{"formula": "K2Ca2(SO4)3 (calcium langbeinite, cubic, P213, Z = 4, high-temperature phase, above 184 C)", "source": "measured", "unit cell volume": "1134 Å³, or 14.92 Å³ per atom"}
{"formula": "AgC2O4N2H8Cl (P21/c, Z = 4, 293 K, diffraction)", "source": "measured", "unit cell volume": "704.1 Å³, or 9.78 Å³ per atom"}
{"formula": "SiO2 (C2/c, Z = 12, 298 K, diffraction)", "source": "measured", "unit cell volume": "456.1 Å³, or 12.67 Å³ per atom"}
{"formula": "Ba3SnO (Imma, 20 atoms per cell, single crystal, 100 K, single-crystal XRD)", "source": "measured", "unit cell volume": "639.6 Å³, or 31.98 Å³ per atom"}
{"formula": "NiH8C4N2O6 (P21/c, Z = 2, 233 K, diffraction)", "source": "measured", "unit cell volume": "440.8 Å³, or 10.49 Å³ per atom"}
{"formula": "KBrO3 (R3m, hexagonal axes, 15 atoms per cell)", "source": "measured", "unit cell volume": "255.5 Å³, or 17.03 Å³ per atom"}
{"formula": "Eu3GaO6 (Cmc21, 40 atoms per cell)", "source": "measured", "unit cell volume": "562.7 Å³, or 14.07 Å³ per atom"}
{"formula": "PtAsS (P213, Z = 4)", "source": "measured", "unit cell volume": "208.4 Å³, or 17.37 Å³ per atom"}
{"formula": "PtSe2 (P-3m1, Z = 1, diffraction)", "source": "measured", "unit cell volume": "60.55 Å³, or 20.18 Å³ per atom"}
{"formula": "Ho4Rh7Ge6 (U4Re7Si6 type, Im-3m, 34 atoms per cell)", "source": "measured", "unit cell volume": "572.8 Å³, or 16.85 Å³ per atom"}
{"formula": "Be2W (P63/mmc, Z = 4, powder X-ray diffraction)", "source": "measured", "unit cell volume": "125.2 Å³, or 10.43 Å³ per atom"}
{"formula": "NiP (Pbca, Z = 8, diffraction)", "source": "measured", "unit cell volume": "203.5 Å³, or 12.72 Å³ per atom"}
{"formula": "TmS (cubic, Fm-3m, Z = 4)", "source": "measured", "unit cell volume": "158.5 Å³, or 19.81 Å³ per atom"}
{"formula": "Cs2SeCl6 (Fm-3m, Z = 4, diffraction)", "source": "measured", "unit cell volume": "1080 Å³, or 30.00 Å³ per atom"}
{"formula": "Y2CoGa8 (tetragonal Ho2CoGa8 type, P4/mmm, Z = 1, powder XRD)", "source": "measured", "unit cell volume": "199.6 Å³, or 18.14 Å³ per atom"}
{"formula": "CdH6C6N4Cl2 (P21/c, Z = 4, 296 K, diffraction)", "source": "measured", "unit cell volume": "932.3 Å³, or 12.27 Å³ per atom"}